The ionization energy is 3.89 eV for Cs and 5.21 eV for Ba.